SrLaI₄ in C2/c; r2SCAN+rVV10; formation energy: -1.80 eV per atom
AlV(OH)₆ in P1; DFT (PBEsol) (remark: the magnetic order is undecided); largest atomic moment: 1.50 μB; magnetisation: 0.24 T; size of the spin polarisation at Fermi level: 100 %; lead of parallel spins over the best other order: 4 meV per magnetic atom
TiMo₈Pt in P4mm; DFT (PBE); bulk modulus: 239 GPa
Nb₂SeS₃Br₄ in Cm; PBE+D3(BJ) (remark: doubtful); static dielectric constant: 7.3
VReO₆ in P1; r2SCAN meta-GGA (remark: without LO-TO splitting); highest zone-center phonon frequency: 1012 cm⁻¹
LiTaN₂ in P6̄m2; HSE06 hybrid DFT; computed band gap: 0.00 eV
PtSiS in Pca2₁, temperature: 300; Boltzmann equation in PET-OMAD (on a structure that the potential relaxed and DFT didn't); mean lattice thermal conductivity at 300 K by the Boltzmann equation in a learned potential: 40.00 W/(m K); lattice thermal conductivity in its best direction at 300 K by the Boltzmann equation in a learned potential: 44.10 W/(m K); lattice thermal conductivity in its worst direction at 300 K by the Boltzmann equation in a learned potential: 34.2 W/(m K); ratio of the best direction's lattice thermal conductivity to the worst's at 300 K by the Boltzmann equation in a learned potential: 1.29; mean lattice thermal conductivity with one isotope of each element at 300 K by the Boltzmann equation in a learned potential: 41.10 W/(m K); mean width of the phonons, as a share of their frequency, at 300 K by the Boltzmann equation in a learned potential: 0.2 %
beta-SnS in Cmcm; HSE06 with spin-orbit coupling; computed band gap: 0.62 eV [observed: SnS (orthorhombic, Pnma): band gap 1.09 eV (300 K)]
AgNbCl6 in R-3, start: r²SCAN; GW (G0W0@r2SCAN); computed band gap: 2.62 eV
GdMn₂H₆ in F4̄3m; r2SCAN meta-GGA; highest vibration at Γ, without the longitudinal shift: 1740 cm⁻¹; lowest optical vibration: 109 cm⁻¹; frequency of H in step with its own copies: 1149 cm⁻¹
Pb₅O₄I₂ in C2/m; DD-r2SCANH with spin-orbit coupling; computed band gap: 2.66 eV
Sn2SiGeC4 in P3m1, 2 + 2 superlattice; PBEsol+D3(BJ); hole mass (harmonic mean over directions): 0.400 m_e
LaAuAl4Ge2 in R-3m; DFT (PBEsol); resistivity at 300 K of a square wire 8 nm wide: 34.0 μΩ cm
BeMnWBr7 in C2221; r2SCAN+U+rVV10; net magnetic moment: 0.00 μB per atom
Li2AuSn in F-43m; r2SCAN meta-GGA; volume: 17.1 Å³ per atom [observed: volume 16.68 Å³/atom (diffraction)]
NdAgTe₂ in P2₁2₁2; r2SCAN meta-GGA; Debye mean of the sound speeds: 1.88 km/s; highest sound speed in any direction: 3.36 km/s; lowest sound speed in any direction: 1.41 km/s; acoustic impedance of a polycrystal: 21.1 MRayl; least lattice thermal conductivity at 300 K by Cahill's model: 0.35 W/(m K)